Simulation summary

Rb2TlAlF6 (Fm-3m) by r²SCAN shifted to the HSE06 gap with spin–orbit coupling => photon energy hν at the 10 per micron onset of direct absorption 6.25 eV, α_dir(589 nm) 0.00 per μm, ideal solar cell efficiency for a 0.5 μm thick absorber with direct absorption only 0.0 %
Y3ScSe4 (Cmmm) by r2SCAN => free-carrier plasma frequency 5.77 eV, root-mean-square Fermi velocity 7.41 ×10⁵ m/s, ρ·λ 11.5 ×10⁻¹⁶ Ω m², ħω_p,min 5.75 eV, largest intraband plasma frequency 5.80 eV, resistivity × MFP along the best axis 11.4 ×10⁻¹⁶ Ω m²
Ti2PtAu (P4/mmm) by r2SCAN => mean Ti Bader volume 10.4 Å^3, mean Pt Bader volume 21.5 Å^3, mean Au Bader volume 22.1 Å^3
In2TeS2 (I4_1md), conduction-band electrons by HSE06 with spin–orbit coupling => maximum power factor divided by relaxation time at room temperature 2.0 ×10¹⁰ W/(m K² s), maximum power factor divided by relaxation time at 600 K 5.3 ×10¹⁰ W/(m K² s), maximum power factor divided by relaxation time at 900 K 12 ×10¹⁰ W/(m K² s)
RbLuCuSe3 (Cmcm) by r²SCAN+rVV10 => unscreened Drude plasma frequency ħω_p 1.94 eV, minimum principal-axis bare plasma energy ħω_p,min 0.99 eV, energy of the lowest plasmon mode 13.06 eV, absorptance averaged over the solar spectrum in the opaque limit 74 %, visible light transmission (VLT) through a 10 nm film 85 %, width of the hyperbolic region 0.21 eV
La4As2N2Se (C2/m) by r²SCAN+rVV10 => elastic constant C11 82.0 GPa, elastic constant C12 41.8 GPa, elastic constant C13 25.5 GPa, elastic constant C22 110 GPa, elastic constant C23 32.2 GPa, elastic constant C33 50.2 GPa
Fm-3m Mg2Sn(111) on Fm-3m Rb2PtCl6(111), fit 2 by r²SCAN+rVV10 => interface separation energy 0.971 J/m², minimum interfacial distance 2.30 Å, interface dipole (ID) -2.47 eV
Ta3B2 (P4/mbm) by r2SCAN => sum of the 0 K compliance matrix elements S11 and S12 1.72 1/TPa, S13 at 0 K -0.52 1/TPa, S33 at 0 K 2.36 1/TPa
Cs3Pr2SmTe6 (C2/m) by r²SCAN+rVV10 => electron m* (∥ b) 0.42 m_0, electron effective mass me* along the a direction 0.42 m_0, out-of-plane (⊥ ab) electron effective mass m* 0.64 m_0
Rb3Tl3SrBr8 (R-3m) by r²SCAN+rVV10 => zz component of the Sr electric-field-gradient tensor in its principal axis system 0.141 ×10²¹ V/m², strontium electric field gradient (EFG) asymmetry parameter 0.00, Sr NQCC (absolute value) 1.04 MHz, highest pure quadrupole resonance frequency of strontium 0.174 MHz
Cu2HgGeSe2S2 (C2), Ge-site vacancy, at the chemical potential limit most favorable to the defect by r²SCAN with HSE06 band edges => formation energy at the VBM for charge state +2 2.40 eV, formation energy at the VBM for charge state +1 2.88 eV, formation energy at the VBM for charge state 0 2.95 eV
ZrO2 (Pca21), +0.5% biaxial strain in the (010) plane by PBEsol (remark: without LO-TO splitting) => highest phonon wavenumber at q = 0 (without LO–TO splitting) 710 cm^-1 [experiment: unstrained ZrO2 (monoclinic, P21/c): highest zone-centre phonon 757 cm⁻¹ (highest Raman-active mode, Raman spectroscopy)]
W2Si (P-3m1) by r²SCAN+rVV10 => average DOS within approximately ±0.2 eV of the Fermi level 0.588 states/eV per atom, mean Fermi speed 6.546 10⁵ m/s
Sr2FeTeO6 (P-1) by r²SCAN+U => calculated smallest direct gap 1.67 eV, calculated Eg (with SOC) 1.44 eV
LaNiC (P4_2/mmc) by r2SCAN => 400–700 nm absorption cross section per volume of a sphere in water in the small-particle limit 18 μm²/μm³, 700–1350 nm absorption cross section per volume of a sphere in water in the small-particle limit 7.2 μm²/μm³
Li2Pb3CeSe6 (C2/m) by r²SCAN+rVV10 => Pb 6s electron count per atom (filled states) 1.9, occupied Pb 6s band centre relative to the VBM -7.13 eV, Pb 6p electron count per atom (filled states) 1.6, Ce 5d electron count per atom (filled states) 2.1, Ce 4f electron count per atom (filled states) 1.0, occupied Ce 4f band centre relative to the VBM -1.04 eV
Ba5Pd6 (Cmmm) by r2SCAN => density of states at the Fermi energy 0.17 per eV per atom
Ba2AuP (Fm-3m), -0.75% biaxial strain in the (111) plane by PBEsol => lowest zone-center optical phonon frequency (negative if imaginary) 62.12 cm^-1
Ba2UO2(PO4)2 (P-1), conduction-band electrons by r²SCAN with spin–orbit coupling (remark: The electrons are so heavy that they may hop rather than move in bands, which the calculation assumes) => thermopower at 600 K for a doping level of 1e+18 cm⁻³ -786 uV/K, thermopower at 600 K for a doping level of 1e+19 cm⁻³ -587 uV/K, thermopower at 600 K for a doping level of 1e+20 cm⁻³ -388 uV/K, thermopower at 600 K for a doping level of 1e+21 cm⁻³ -182 uV/K
Ca4PAt5 (C2/m) by r²SCAN+rVV10 => zz component of the P electric-field-gradient tensor in its principal axis system -0.51 ×10²¹ V/m², phosphorus electric field gradient (EFG) asymmetry parameter 0.42
chalcopyrite cadmium silicon diarsenide by QSGW with the vertex => Eg (QSGW with vertex corrections) 1.55 eV, Eg^dir (QSGW + vertex) 1.55 eV [experiment: band gap 1.51 eV (chalcopyrite), band gap 1.6 eV]
Sr2OI2 (Ibam) by r²SCAN+rVV10 => mean Sr Bader volume 19.9 Å^3, mean O Bader volume 17.2 Å^3, mean I Bader volume 49.6 Å^3
Y3AuO (Cmcm) by r2SCAN => mean net atomic charge of Y from Bader analysis 1.44 e, mean net atomic charge of Au from Bader analysis -2.55 e, mean net atomic charge of O from Bader analysis -1.57 e
AgSbS2 (silver antimony disulfide) (P2/c) by HSE06 => calculated VBM–CBM gap 1.23 eV [experiment: AgSbS2 (phase not stated): band gap 1.72 eV]